First-principles data

| Compound | Symmetry | Case | Functional | Remark | Result | experiment |
|---|---|---|---|---|---|---|
| RbSmO2 | R-3m | O vacancy | HSE | further charges may be stable; 4f levels left out | (2+/+) CTL above the VBM 2.76 eV; (2+/+) CTL below the CBM 2.17 eV; (+/0) CTL above the VBM 4.17 eV; (+/0) CTL below the CBM 0.76 eV | - |
| AlAuAg2F6 | C2/m | electrons | HSE06 with spin–orbit coupling | - | Seebeck coefficient α for a doping density of 1e+18/cm³ at room temperature -567 μV/K; Seebeck coefficient α for a doping density of 1e+19/cm³ at room temperature -371 μV/K; Seebeck coefficient α for a doping density of 1e+20/cm³ at room temperature -190 μV/K; Seebeck coefficient α for a doping density of 1e+21/cm³ at room temperature -60 μV/K | - |
| Cr2SnV3P6O24 | P1 | - | r2SCAN+U | - | resistivity–mean free path product along the worst axis 976 ×10⁻¹⁶ Ω m²; spin polarization of the current 100 % | - |
| Rb2GeClBr5 | I4mm | same cell size and shape as Cs2GeClBr5 | HSE | - | mean nearest-neighbour (NN) spacing 2.752 Å; mean Rb-site bond distance (CN = 12) 3.871 Å | - |
| ZnSr2P2 | Cmc2_1 | - | r2SCAN with spin–orbit coupling | - | intrinsic conductivity normalised by the relaxation time τ at 600 K 5.4e-05 ×10¹⁸ per Ω m s; intrinsic conductivity normalised by the relaxation time τ at 900 K 0.0045 ×10¹⁸ per Ω m s | - |
| CaFe2O4-type magnesium aluminium oxide | - | Si_Al, 4c site (0.09, 0.25, 0.9), most favorable growth conditions for this defect | r2SCAN with HSE06 band edges | - | formation energy (charge +1, Fermi level at VBM) -3.06 eV; formation energy (charge -1, Fermi level at VBM) 9.93 eV | - |
| aluminum orthotantalate | P2/c | - | r²SCAN | - | GH 113.3 GPa; Hill-averaged Young's modulus 292.6 GPa; ν_VRH 0.291; longitudinal wave speed cL in a polycrystal 7.167 km/s; S-wave velocity of the polycrystalline material 3.892 km/s; elastic Debye temperature θD 598.9 K | - |
| Ta3In2Te6 | R32 | - | r2SCAN+rVV10 | - | atomic volume 28.2 Å3/atom | - |
| Ni2BaGe | Pmmn | - | r²SCAN | without LO-TO splitting | highest Γ-point phonon frequency 289 cm^-1 | - |
| grossite (monocalcium dialuminate) | - | - | r²SCAN | - | dNN(Al–O) 1.73 Å; dNN(Ca–O) 2.34 Å | - |
| wurtzite beryllium monoxide | P6_3mc | at a pressure of 6 GPa | PBEsol+D3 | - | atomic volume 6.7 Å3/atom | BeO (P63mc) at ambient pressure: volume 6.90 Å³/atom (diffraction) |
| Fe4PdPt3 | P4mm | - | r²SCAN | - | atomic volume 13.8 Å3/atom | - |
| Rh2PtK2O6 | C2/m | - | r²SCAN | - | splitting of the top two valence bands 0.23 eV | - |
| rubidium chlorochromate | P2_1/c | - | r²SCAN | - | K0 16 GPa | - |
| Ca3Sb2F | Pnma | - | r2SCAN+rVV10 | - | Drude plasma frequency 3.34 eV; square root of the mean-square Fermi velocity 8.66 ×10⁵ m/s; interconnect figure of merit ρλ 38.9 ×10⁻¹⁶ Ω m²; lowest plasma frequency ωp 0.14 eV; largest intraband plasma frequency 5.77 eV; product of resistivity and electron mean free path along the most favourable axis 13.1 ×10⁻¹⁶ Ω m² | - |
| CrSnO2 | R-3m | - | r2SCAN+U | - | unscreened Drude ħω_p 6.69 eV; lowest bare plasma energy over all polarisations 0.80 eV; lowest volume plasmon energy Ep 10.56 eV; plasmonic quality factor −ε1/ε2 at 633 nm 2.8; solar energy absorption of an opaque layer 36 % | - |
| Ga2RhNi | P4/mmm | - | r²SCAN | - | EFG Vzz (Ga) -0.36 ×10²¹ V/m²; quadrupole asymmetry parameter for gallium 0.00; magnitude of the Ga quadrupole coupling constant 1.48 MHz; highest nuclear quadrupole resonance frequency of gallium 0.739 MHz | - |
| YPtAu | I4mm | - | r²SCAN | - | real part of the dielectric constant at a wavelength of 633 nm -2.8; imaginary part of the relative permittivity at 633 nm 16 | - |
| NaLa2C3O9F | P-6m2 | - | r²SCAN | - | ordinary refractive index 1.784; refractive index for light polarized along the c axis 1.602 | - |
| LaCa2BaTe4 | P2/m | - | r2SCAN+rVV10 | - | occupied Te 5s band centre relative to EF -11.97 eV; number of 5p electrons per tellurium atom in filled states 5.1; occupied Te 5p band centre relative to EF -3.62 eV | - |
| HfTiPtS6 | P3m1 | - | rVV10 | - | lowest optical-branch frequency at the BZ center (negative for an imaginary mode) 21.67 cm^-1 | - |
| GaSb0.889As0.111 | F-43m | random alloy | r2SCAN+rVV10 | - | formation energy -0.22 eV/atom | - |
| FeBi3O7 | P2_1 | - | r2SCAN+U | - | electron effective mass m* along a direction tilted 7° from the reciprocal axis a* 0.97 m_0; effective mass of electrons along the crystallographic b axis 2.0 m_0; effective electron mass at 7° to the c direction 2.6 m_0 | - |
| rubidium tetrachloroferrate(III) | Pnma | - | r2SCAN+U+rVV10 | - | energy above the hull (EAH) 0.0 meV/atom; mass density 2.64 g/cm³ | - |